First-principles data

Within PBEsol, Rb$_{2}$SnBrCl$_{5}$ (I4mm) is found to have a V/N of 30 Å^3/atom.
Within r2SCAN+rVV10, InTaS$_{2}$ (P6$_{3}$/mmc) is found to have a V/N of 20 Å^3/atom.
Within PET-MAD-S 1.6 (machine-learned potential), Hg$_{4}$Zn$_{2}$SeTe$_{5}$ (Cm) is found to have a V/N of 32 Å^3/atom.
Na$_{4}$Pd$_{3}$RhO$_{8}$ (C2/m) was studied in r²SCAN, where its V/N equals 12 Å^3/atom.
Mg$_{5}$Au$_{3}$ (I4/mcm) was studied in r²SCAN, where its V/N equals 19 Å^3/atom.
Within r2SCAN+rVV10, Cu$_{2}$Al$_{2}$Te$_{3}$Se (C2) is found to have a V/N of 26 Å^3/atom.
HfTi2O (Cmmm) was studied in r²SCAN, where its V/N equals 14 Å^3/atom.
Within vdW-DF2, Sr$_{4}$CrFeO$_{6}$ (C2/m) (remark: doubtful) is found to have a V/N of 16 Å^3/atom.
Zr$_{2}$Ni$_{2}$In (P4$_{2}$/mnm) was studied in r²SCAN, where its V/N equals 17 Å^3/atom.
LaBO$_{3}$ (lanthanum borate) (R3m) was studied in r²SCAN, where its V/N equals 12 Å^3/atom. As measured, LaBO3 (Pnma) has a volume of 12.52 Å³/atom (diffraction).
Rh$_{8}$Ge (I4/mmm) was studied in r²SCAN, where its V/N equals 14 Å^3/atom.
Within PBEsol, L12 Pd$_{3}$Sn is found to have a V/N of 16 Å^3/atom. Experiment gives it a volume of 15.61 Å³/atom (diffraction).
Within GAM, TiTaCu (P4/nmm) (under 9 GPa pressure) is found to have a V/N of 15 Å^3/atom.
Within r2SCAN+rVV10, beta-CsBiS$_{2}$ is found to have a V/N of 33 Å^3/atom.
Within HSE06, YTiNbO$_{6}$ (P2$_{1}$/c) is found to have a V/N of 12 Å^3/atom.
Within SevenNet-l3i5 (machine-learned potential), Ta$_{4}$AuIn$_{3}$ (P4/mmm) is found to have a V/N of 19 Å^3/atom.
Within r²SCAN, VCoP (Pnma) is found to have a V/N of 11 Å^3/atom.
TiWCo$_{6}$ (Cmmm) was studied in r²SCAN, where its V/N equals 11 Å^3/atom.
In$_{2}$CN$_{2}$O$_{2}$ (P6$_{3}$/mmc) was studied in MACE-MPA-0 (machine-learned potential), where its V/N equals 13 Å^3/atom.
Cs$_{2}$PbGe (Ibca) was studied in r²SCAN, where its V/N equals 44 Å^3/atom.
Within PET-OMat-S (machine-learned potential), ordered Fe$_{3}$Al$_{0.5}$Ga$_{0.5}$ (Pmmm) (superlattice with 3/3 periodicity) is found to have a V/N of 12 Å^3/atom.
Pb5STe2Se2 (Imm2) (+0.5% uniaxial strain along [010]) was studied in r²SCAN, where its V/N equals 31 Å^3/atom.
In$_{2}$SnS (I$\bar{4}$2d) was studied in r²SCAN, where its V/N equals 31 Å^3/atom.
Within MACE-MPA-0 (machine-learned potential), La$_{3}$Ni$_{4}$Ga$_{2}$ (C2/m) ((100)-plane biaxial strain: +0.8%) is found to have a V/N of 20 Å^3/atom. Measurements on unstrained La3Ni4Ga2 (C2/m) find a volume of 19.89 Å³/atom (diffraction).